{"compound": "tetragonal V2RbO4", "space_group": "I4/mmm, tetragonal", "method": "r2SCAN meta-GGA", "formation energy from the elements [eV/atom]": -2.42}
{"compound": "hexagonal ZnIrTh", "space_group": "P-62m, hexagonal", "method": "r2SCAN meta-GGA", "calculated density [g/cm3]": 13.26, "cohesive energy of the solid [eV/atom]": 5.64, "Fermi-level density of states [per eV per atom]": 0.65}
{"compound": "B2 CdAg", "system": "P = 6 GPa", "method": "DFT (PBE)", "cell volume per atom [Å³/atom]": 18.1, "experiment": "CdAg (Pm-3m) at ambient pressure: volume 18.46 Å³/atom (diffraction)"}
{"compound": "B2 AlRu", "space_group": "Pm-3m, cubic", "system": "P = 5 GPa", "method": "WC", "cell volume per atom [Å³/atom]": 13.1, "experiment": "AlRu (Pm-3m) at ambient pressure: volume 13.39 Å³/atom (diffraction)"}
{"compound": "monoclinic MnO2H", "space_group": "P2_1, monoclinic", "method": "r²SCAN+U+rVV10", "calculated density [g/cm3]": 4.41, "experiment": "MnO2H (phase not stated): density 4.14 g/cm³"}
{"compound": "trigonal BiPb3ScTh3", "space_group": "P3m1, trigonal", "method": "r2SCAN meta-GGA", "formation energy from the elements [eV/atom]": -0.47}
{"compound": "GaBP2", "space_group": "R3m", "system": "+3% uniaxial strain along [11-20]", "method": "PET-MAD-S 1.6 (machine-learned potential)", "total energy per atom referenced to zero strain [meV/atom]": 7.627, "σ_uniaxial (tensile > 0) [GPa]": 5.168}
{"compound": "rhombohedral BaTiO3", "space_group": "R3m", "method": "r2SCAN meta-GGA", "energy liberated by reaction with solid H2O [eV per molecule]": 0.00}